Computed values

rhombohedral strontium stannate (SrSnO₃) (R3̄, rhombohedral)
functional: HSEsol+SOC
computed band-gap energy: 4.63 eV
experiment: SrSnO3 (Pnma): band gap 4.1 eV

tetragonal Rh₄Al (110) surface (I4/m, tetragonal), t_film = 12.6 Å
functional: HISS
WF: 4.62 eV

a-GaMgOx (Ga:Mg = 95:5)
functional: r2SCAN+rVV10
remark: a learned potential made the glass
density: 5.139 g/cc
Young's modulus (Y): 114 GPa
mean number of nearest neighbours around a cation: 4.60
average bond length d_avg: 1.902 Å
per-atom formation energy: -2.04 eV/atom

KCuPaS3 (Cmcm)
functional: r2SCAN
energy above the convex hull: 0.0 meV per atom
cohesion energy: 4.87 eV/atom
density: 4.88 g/cc
ΔHf (incl. SOC): -1.534 eV/atom

orthorhombic YPtSn₃ (Cmmm, orthorhombic)
functional: r2SCAN
bare conduction-electron plasma energy Ep: 3.90 eV
smallest eigenvalue of the unscreened plasma frequency tensor: 1.87 eV
lowest-energy plasmon: 13.16 eV
αs (opaque sample): 43 %
visible light transmittance of a 10 nm film: 19 %
hyperbolic bandwidth: 0.00 eV

Zr6PdP2 (P-62m)
functional: r2SCAN
hyperbolic bandwidth: 0.00 eV
average interband ε₂ between 800 and 2500 nm: 39

rhombohedral manganese metasilicate (MnSiO₃) (R3̄, rhombohedral), +0.8% (0001) biaxial strain
functional: PBEsol
net magnetization: 0.00 μB/atom

RaClF (P4/nmm)
functional: r2SCAN+rVV10
conduction-band density-of-states effective mass: 0.57 mₑ
NC (300 K): 1.1e+19 per cm³
energy distance from the lowest conduction band to the next: 0.16 eV
mh*: 2.5 mₑ
hole density-of-states effective mass: 2.7 mₑ
Nv at 300 K: 1.1e+20 per cm³

Y2CoInC (P4/mmm)
functional: r2SCAN
interband contribution to ε2 at 0.5 eV: 66
interband contribution to ε2 at 0.75 eV: 43
interband contribution to ε2 at 1 eV: 26
interband contribution to ε2 at 1.25 eV: 27
interband contribution to ε2 at 1.5 eV: 17
interband contribution to ε2 at 2 eV: 19

rhombohedral Ag₂Zn₃In₃ (R32, rhombohedral), in the Ag₂Zn₃Al₃ lattice
functional: r2SCAN
average DOS within approximately ±0.2 eV of the Fermi level: 0.138 states/eV per atom

monoclinic hafnium tetrachloride (HfCl₄) (P2/c, monoclinic), -2% (001) biaxial strain
functional: LDA
remark: doubtful
hole effective mass (harmonic mean over directions): 1.641 mₑ

monoclinic InPTe (C2/m, monoclinic)
functional: MACE-MPA-0+D3(BJ) (machine-learned potential)
average volume per atom: 29.0 A^3/atom

cubic Sc₁₂Ni₆Ga (Im3̄, cubic)
functional: r2SCAN
electron population outside the atomic regions per formula unit: 1.06

orthorhombic Na₂PbI₄ (Cmmm, orthorhombic), native I interstitial (Iᵢ)
functional: r2SCAN+rVV10 with HSE06 band edges
zero-phonon line for hole capture in charge state -1: 2.19 eV
relaxation energy for hole capture in charge state -1: 1.29 eV
vertical emission energy for radiative hole capture by the -1 state: 0.90 eV
emission linewidth at 300 K for hole capture by the -1 charge state: 0.61 eV

monoclinic BiIn₂CrS₆ (P2₁/m, monoclinic)
functional: r2SCAN+rVV10
Bi 6s projected DOS at the Fermi level (states/eV per Bi atom): 0.001
Bi 6p projected DOS at the Fermi level (states/eV per Bi atom): 0.004
In 5s projected DOS at the Fermi level (states/eV per In atom): 0.009
In 5p projected DOS at the Fermi level (states/eV per In atom): 0.006
Cr 3d projected DOS at the Fermi level (states/eV per Cr atom): 0.45
S 3p projected DOS at the Fermi level (states/eV per S atom): 0.062

CaAl2C2 (P-3m1)
functional: PBEsol
Debye temperature from elastic constants: 848.6 K

monoclinic Y₃LuB₄ (Cm, monoclinic)
functional: r2SCAN
ΔHf: -0.47 eV/atom

rhombohedral lanthanum aluminate (R3̄c, rhombohedral), missing O atom (V_{O})
functional: DD-RSH-CAM
remark: further charges may be stable
zero-phonon line for hole capture in charge state +1: 4.28 eV
relaxation energy for hole capture in charge state +1: 1.21 eV
mean phonon energy ħω for hole capture at q = +1: 64 meV
HR factor S, lower limit (h⁺ capture, charge state +1): 18.9
classical activation energy for non-radiative capture of a hole by the defect with charge +1: 1.94 eV
vertical emission energy for radiative hole capture by the +1 state: 3.07 eV

monoclinic La₄PtGa (P2₁/m, monoclinic)
functional: r2SCAN
plasma frequency: 2.32 eV
r.m.s. Fermi speed: 2.64 ×10⁵ m/s
product of resistivity and mean free path: 25.9 ×10⁻¹⁶ Ω m²
ħω_p,min: 2.09 eV
plasma frequency along the direction where it is highest: 2.68 eV
resistivity scaling figure of merit ρλ for the best axis: 20.2 ×10⁻¹⁶ Ω m²

K2SrTa2O7 (I4/mmm)
functional: r2SCAN with the gap of HSE06, with independent particles
maximum principal long-wavelength index of refraction: 1.96
WDD single-effective-oscillator energy Eo: 9.3 eV

21R-silicon carbide, at a temperature of 600 K
functional: r2SCAN
cubic anharmonic force as a percentage of the harmonic force at classical thermal displacements: 14
Γ_4ph as a percentage of Γ_total for heat-carrying phonons: 3
off-diagonal contribution to lattice thermal conductivity in percent: 1

wolframite-type magnesium molybdate (P2/c, monoclinic), native O interstitial (Oᵢ)
functional: r2SCAN with HSE06 band edges
N_unpaired (q = +2): 0.00
N_unpaired (q = +1): 1
N_unpaired (q = 0): 0.00
N_unpaired (q = -2): 0.00

tetragonal Ta₂Nb₂Ru (I4/mmm, tetragonal)
functional: r2SCAN
real part ε1 of the complex permittivity for 633 nm light: -7.0
imaginary part of the dielectric function at 633 nm: 30

triclinic Tb₆OsI₁₀ (P1̄, triclinic)
functional: r2SCAN+rVV10
minimum terbium–osmium bond distance d_min: 2.66 Å
minimum terbium–iodine bond distance d_min: 3.01 Å